DFT results

G0W0 from r2SCAN run on RbCdAs3O6 in P3 finished: min. Eg^dir (G0W0, r2SCAN start) = 4.12 eV, ΔEg (direct minus fundamental, G0W0 from r²SCAN) = 0.04 eV
r²SCAN run on Eu2OsH6 in I4/mmm finished: density = 6.87 g/cm3, decomposition energy (negative if stable) = 147 meV/atom, cohesive energy Ec = 3.47 eV atom⁻¹, electronic density of states at the Fermi level N(EF) = 0.08 per eV per atom
r2SCAN+rVV10 run on ScPo in P63/mmc finished: volume per atom = 27.8 Å³/atom [experiment: volume 26.50 Å³/atom (diffraction)]
PBE+D3(BJ) run on Sn3GeS4Se4 in P3m1, sheet, 1 layer finished: cleavage energy = 0.35 J m⁻²
PBEsol run on Si: the Si(001) surface with 2 P and 4 H added, structure f89a2c finished: ΔE vs. initial structure = -1.92 eV
r2SCAN+rVV10 run on Rb3(PF6)2I in R-3c finished: formation energy from the elements = -2.91 eV atom⁻¹
r2SCAN+rVV10 run on BaPb3Cl8 in Pm-3m finished: calculated energy band gap = 3.67 eV
HSE run on BiCdSbO6 in P312 finished: calculated minimum direct band gap = 2.49 eV
anisotropic Eliashberg theory in r2SCAN run on TcIrB4 in Pmm2 finished: r2SCAN superconducting critical temperature from the anisotropic Eliashberg equations = 6.1 K
r²SCAN run on NaAgO in Cmme finished: density = 5.32 g/cm3, decomposition energy (negative if stable) = 23 meV/atom, cohesive energy Ec = 3.14 eV atom⁻¹
r2SCAN+rVV10 run on Hf2Ir in I4/mcm (remark: doubtful: it includes the strain energy of another functional's geometry) finished: formation energy from the elements = -0.74 eV atom⁻¹
HSE run on K2Bi3 in Fmmm finished: calculated energy band gap = 0.00 eV
r²SCAN run on HfNbMo2Co4Si4 in Pm (remark: doubtful: it includes the strain energy of another functional's geometry) finished: ΔE_mix vs. Pmn21 NbMoCo2Si2 and Pmn21 HfMoCo2Si2 = -1.443 meV/atom
PBEsol+DMFT at 600 K with a fixed double counting, paramagnetic run on FeBe4Al in F-43m, double counting: fixed, kelvin: 600 finished: DMFT gap in the paramagnetic phase = 0.0 eV, m*/m_DFT from DMFT = 1.5, linear specific-heat coefficient γ (DMFT, per f.u.) = 15.2 mJ/(mol K²), DMFT long-time local moment along one axis in the paramagnetic state, maximum over sites = 0.5 μ_B, maximum instantaneous local moment along a single axis (DMFT) = 1.69 μ_B
GGA-PBEsol run on NaAlSi in P4/nmm finished: N(E) within ~0.2 eV of EF = 0.140 states/eV per atom, ħω_p (directional average) = 1.981 eV, in-plane Drude plasma frequency = 2.410 eV, Drude plasma frequency for light polarized along c = 0.398 eV, direction-averaged ρλ = 59.05 10⁻¹⁶ Ω m², resistivity–mean free path product in the basal plane = 40.73 10⁻¹⁶ Ω m²
r²SCAN run on PbMgO3 in R3c finished: density = 7.70 g/cm3, decomposition energy (negative if stable) = -11 meV/atom, cohesive energy Ec = 4.40 eV atom⁻¹
GGA-PBE run on cubic boron nitride, -1% biaxial strain in the (111) plane finished: electron band mass = 0.38 m0
HSE run on CsSrThF7 in Imm2 finished: formation energy from the elements = -3.88 eV atom⁻¹
r²SCAN run on LiAuZn2 in Fm-3m finished: density = 9.56 g/cm3, cohesive energy Ec = 2.37 eV atom⁻¹, electronic density of states at the Fermi level N(EF) = 0.24 per eV per atom
GGA-PBEsol run on Li2MgCd2Ga in Pmma, wavelength: 250, thickness: 10 finished: smallest eigenvalue of the plasma frequency tensor = 6.13 eV, median-to-maximum ratio of the plasma frequencies along the three principal axes = 0.90, spectral reflectance at 250 nm = 71 %, −ε1/ε2 at 250 nm = 2.10, CIE 1976 lightness (L*) = 91, a* (CIE 1976 L*a*b*) = 0.00
r²SCAN run on half-Heusler HfPtSn finished: ε∞ (r2SCAN) = 14.74
GGA-PBE run on Ca2NbN3 in C2/m finished: volume per atom = 13.0 Å³/atom
a learned potential, quasi-harmonic to first order, on a structure that the potential relaxed and DFT didn't run on La3NbSb5 in P63/mcm finished: average linear thermal expansion coefficient at 300 K (machine-learning potential) = 14.5 ×10⁻⁶ K⁻¹, thermodynamic Grüneisen parameter at 300 K computed with a machine-learned interatomic potential = 2.06, constant-volume temperature derivative of pressure at 300 K from a machine-learned force field = 3.06 MPa/K, MLIP-predicted coefficient of thermal expansion αa at 300 K = 12.1 ×10⁻⁶ K⁻¹, MLIP-predicted axial thermal expansion coefficient αb at 300 K = 12.1 ×10⁻⁶ K⁻¹, thermal expansion coefficient along the c axis at 300 K from a machine-learned potential = 19.3 ×10⁻⁶ K⁻¹
r2SCAN+U run on LiNiF4 in I41md finished: density = 3.85 g/cm3, decomposition energy (negative if stable) = 13 meV/atom
PET-OMat, quasi-harmonic to first order (on a structure that the potential relaxed and DFT didn't) run on Yb3Mg in Pm-3m finished: average linear thermal expansion coefficient at 300 K (machine-learning potential) = 13.8 ×10⁻⁶ K⁻¹, average linear CTE (300–1000 K, MLIP) = 14.1 ×10⁻⁶ K⁻¹, thermodynamic Grüneisen parameter at 300 K computed with a machine-learned interatomic potential = 1.19, MLIP-predicted coefficient of thermal expansion αa at 300 K = 13.8 ×10⁻⁶ K⁻¹, MLIP-predicted axial thermal expansion coefficient αb at 300 K = 13.8 ×10⁻⁶ K⁻¹, thermal expansion coefficient along the c axis at 300 K from a machine-learned potential = 13.8 ×10⁻⁶ K⁻¹
PBE+D3(BJ) run on BiSb5Se3Te6 in Cm, sheet, 1 layer finished: cleavage energy = 0.44 J m⁻²
the Bethe-Salpeter equation (on r2SCAN's bands) run on FeOCl-type hafnium nitride chloride finished: S1 exciton binding energy (BSE) = 0.360 eV, energy of the first bright exciton relative to the lowest singlet exciton = 0.000 meV, first bright exciton's total oscillator strength = 0.72 per nm³, oscillator strength f of the lowest-energy bright exciton, maximized over light polarization = 2.2 per nm³
DFT-LDA run on cubic boron phosphide, +2.4% uniaxial strain along [001] finished: calculated energy band gap = 0.96 eV [experiment: unstrained BP (F-43m): band gap 2.1 eV (indirect)]
r2SCAN, averaged at 300 K run on BeSnN2 in Pna21 finished: direction-averaged hole mass = 0.96 m0
r²SCAN run on Cs2LuF5 in Imm2 finished: volume per atom = 19.8 Å³/atom
r2SCAN+rVV10 run on CuICl in Cm finished: volume per atom = 26.4 Å³/atom
PBEsol+DMFT at 600 K with U = 4.1 eV run on TiV2I6 in P-3m1, u: 4.1, double counting: following, kelvin: 600 finished: share of the density of states projected onto magnetic ions at the poorer gap edge in dynamical mean-field theory (0 if there is no gap or a wide band sets it) = 91 %